Simulation summary

HSE predicts that NiIr5 [P4/mmm] (+2% biaxial strain in the (110) plane, other dimensions held) has a mean density of states in a window of roughly ±0.2 eV centred on EF of 0.706 states/eV per atom, a strain energy of 26.53 meV atom⁻¹ and a half-trace of the in-plane stress tensor (compression negative) of 14.80 GPa. r2SCAN+rVV10+SOC predicts that Si9C [R3m] has a mean density of states in a window of roughly ±0.2 eV centred on EF of 0.033 states/eV per atom. r²SCAN predicts that GaNdO3 [Pm-3m] has a mean density of states in a window of roughly ±0.2 eV centred on EF of 1.512 states/eV per atom, a spin polarization ratio near the Fermi energy of 99.94 % and a largest on-site spin moment of 2.732 μB. In experiments on GaNdO3 (Pnma), the ordered moment is 1.1 μB (for Nd, roughly, below about 1 K, by neutron diffraction, on a powder). r2SCAN+SOC gives GaPd2RhSc4 [R-3m] a mean density of states in a window of roughly ±0.2 eV centred on EF of 0.481 states/eV per atom. optPBE-vdW gives SeTe [C2/m] (-2% biaxial strain in the (001) plane) a mean density of states in a window of roughly ±0.2 eV centred on EF of 0.298 states/eV per atom, an average band velocity magnitude at EF of 7.559 10⁵ m/s, a strain energy of 4.516 meV atom⁻¹ and a half-trace of the in-plane stress tensor (compression negative) of -1.158 GPa. DFT-LDA gives ZrSnSe2Te2 [Cm] (-2.4% biaxial strain in the (100) plane) a mean density of states in a window of roughly ±0.2 eV centred on EF of 0.267 states/eV per atom. OFR2 gives Al2NiPtTi2 [P-6m2] a mean density of states in a window of roughly ±0.2 eV centred on EF of 0.759 states/eV per atom. r²SCAN gives HfSi2 [P6_222] a mean density of states in a window of roughly ±0.2 eV centred on EF of 0.316 states/eV per atom. PBEsol+SOC predicts that GaAl [R-3m] (on the lattice of MgGa) has a mean density of states in a window of roughly ±0.2 eV centred on EF of 0.411 states/eV per atom and an average band velocity magnitude at EF of 13.65 10⁵ m/s. vdW-DF3-opt2 gives NbO2 [I4_1/amd] a mean density of states in a window of roughly ±0.2 eV centred on EF of 0.250 states/eV per atom and an energy relative to the I41/a phase of 35.73 meV atom⁻¹. optB88-vdW predicts that Zr4MgN5 [I4/m] has a mean density of states in a window of roughly ±0.2 eV centred on EF of 0.228 states/eV per atom. DFT-LDA predicts that PbLu2I2 [R-3m] has a mean density of states in a window of roughly ±0.2 eV centred on EF of 0.148 states/eV per atom.